Task: estimate the r²SCAN result for Ca2In6Pt (P-3m1).
Answer: energy above hull 104 meV/atom, cohesive energy 3.19 eV/atom, states at Fermi level 0.43 per eV per atom, unenhanced Sommerfeld coefficient 9.09 mJ/(mol K²), density 7.18 g/cm³ and formation energy with spin-orbit coupling -0.493 eV/atom

Q: What does r²SCAN give for Cr4Mn2N3Zn3 (C2/c)?
A: The energy above hull is 67 meV/atom, the cohesive energy is 3.68 eV/atom, the states at Fermi level is 0.29 per eV per atom, the unenhanced Sommerfeld coefficient is 8.3 mJ/(mol K²) and the density is 6.63 g/cm³.

In experiments on MoO3 (Pnma), the volume is 12.69 Å³/atom (diffraction). In experiments on MoO3 (orthorhombic, Pnma), the standard entropy is 77.7 J/(mol K) (298 K).
Task: estimate the PET-MAD, anharmonic (SCPH), at 300 K, on a structure that the potential relaxed and DFT didn't result for MoO3 (R3c) (temperature: 300).
Answer: volume at 300 K by SCPH in a learned potential 13.28 Å³ per atom and vibrational entropy at 300 K by SCPH in a learned potential 74.0 J/(mol K)

Q: What does r²SCAN give for Al2GaZr (I4/mmm)?
A: The mean linear thermal expansion coefficient at 300 K is 10.23 10⁻⁶/K, the thermal expansion coefficient across the c axis at 300 K is 9.779 10⁻⁶/K, the thermal expansion coefficient along the c axis at 300 K is 11.12 10⁻⁶/K, the mean Grüneisen parameter at 300 K is 1.543, the heat capacity at constant pressure at 300 K is 93.56 J/(mol K) and the entropy at 298.15 K is 113.68 J/(mol K).

Task: estimate the r²SCAN result for YZnGa3 (C2).
Answer: energy above hull 36 meV/atom, cohesive energy 3.29 eV/atom, states at Fermi level 0.22 per eV per atom, unenhanced Sommerfeld coefficient 2.55 mJ/(mol K²) and density 6.55 g/cm³

Q: What does r²SCAN give for Au2Cu9Ge (P4/mmm)?
A: The energy above hull is 16 meV/atom, the cohesive energy is 3.83 eV/atom, the states at Fermi level is 0.30 per eV per atom, the unenhanced Sommerfeld coefficient is 8.4 mJ/(mol K²), the density is 11.21 g/cm³ and the formation energy with spin-orbit coupling is -0.020 eV/atom.

Q: What does PBEsol+DMFT give for Co5Cr(010) surface (Amm2) (3.7 Å film)?
A: The electronic heat capacity coefficient γ is 147.36 mJ/(mol K²).

Task: estimate the r²SCAN result for CuMnSe3Sr (Cmcm).
Answer: energy above hull 63 meV/atom, cohesive energy 3.87 eV/atom, states at Fermi level 0.45 per eV per atom, unenhanced Sommerfeld coefficient 6.42 mJ/(mol K²) and density 5.61 g/cm³